HSE predicts that Ga1 La3 Mn1 S7 [P63] has a computed minimum direct band gap of 3.14 eV. HSE predicts that ordered Mg0.5Hg0.25Zn0.25Te [Pmm2] (lattice fixed to that of Cd2HgZnTe4) has a mean NN distance of 2.758 Å and a mean bond length between the Mg site and its 4 nearest neighbours of 2.812 Å. SevenNet-l3i5 (machine-learned potential) gives FeVO4-IV a B0 of 168 GPa. Experiment gives it a bulk modulus of 174 GPa (high-pressure powder XRD). derived from the Boltzmann equation for a metal (on r2SCAN's electron-phonon coupling, with PBEsol's spin-orbit correction) predicts that fluorite-type AuAl2 (spin-orbit: if heavy) has an electron thermal conductivity ke at T = 300 K of 102 W m⁻¹ K⁻¹.